{"compound": "orthorhombic NaBiO2 (sodium bismuth oxide)", "space_group": "Fdd2", "method": "optB86b-vdW", "E_f [eV per atom]": -1.47}
{"compound": "monoclinic Sb2O2(Se2O5)(SeO3)2", "space_group": "Pc", "method": "r2SCAN", "energy separation between the two highest valence bands [eV]": 0.22}
{"compound": "tetragonal Sr2Pd3AlGe4 (strontium palladium aluminum germanide)", "space_group": "P-4m2", "method": "r2SCAN", "reflection dip wavelength λ_dip [nm]": 460, "reflectivity at the dip [%]": 32}
{"compound": "orthorhombic intermetallic SrNiAl4", "space_group": "Cmcm", "method": "r2SCAN", "mean atoms-in-molecules (AIM) charge on Sr [e]": 1.20, "mean atoms-in-molecules (AIM) charge on Ni [e]": -3.31, "mean atoms-in-molecules (AIM) charge on Al [e]": 0.53}
{"compound": "tetragonal Ga2S2Te", "space_group": "I4_1md", "method": "r2SCAN", "maximum phonon frequency at Γ (simulation cell) [cm^-1]": 384.4}
{"compound": "α-PbO2-type GeO2", "system": "-1.5% biaxial strain in the (001) plane", "method": "HSE06", "calculated Eg [eV]": 4.25, "expt.": "unstrained GeO2 (rutile, P42/mnm): band gap 4.68 eV (10 K, optical absorption)"}
{"compound": "D022 HfAl3", "method": "PBEsol + spin-orbit coupling", "highest phonon energy ħω_max [meV]": 43}
{"compound": "Ta2V3Cu", "space_group": "P63/mmc", "method": "r2SCAN", "interband ε2 at 3 eV": 18, "interband ε2 at 5 eV": 13}
{"compound": "monoclinic intermetallic La2Ni2Ga3", "space_group": "C2/m", "method": "r2SCAN", "size of the Ni NMR quadrupolar coupling CQ [MHz]": 10.4, "highest pure quadrupole resonance frequency of nickel [MHz]": 5.23}
{"compound": "ScInS3", "space_group": "Cmc21", "system": "V on Sc's site", "method": "r2SCAN+rVV10 with HSE06 band edges", "unpaired electron number in the q = +1 state": 1, "unpaired electron number in the q = 0 state": 2, "unpaired electron number in the q = -1 state": 3}
{"compound": "monoclinic intermetallic Au4Cu5Zn", "space_group": "C2/m", "system": "(0 1 0) surface, 5.8 Å film", "method": "r2SCAN", "electron work function [eV]": 4.75}
{"compound": "tetragonal intermetallic Zr4CdGa", "space_group": "I422", "system": "+1% uniaxial strain along [110]", "method": "r2SCAN", "softest optical mode frequency at q = 0 (negative if unstable) [cm^-1]": 92.54}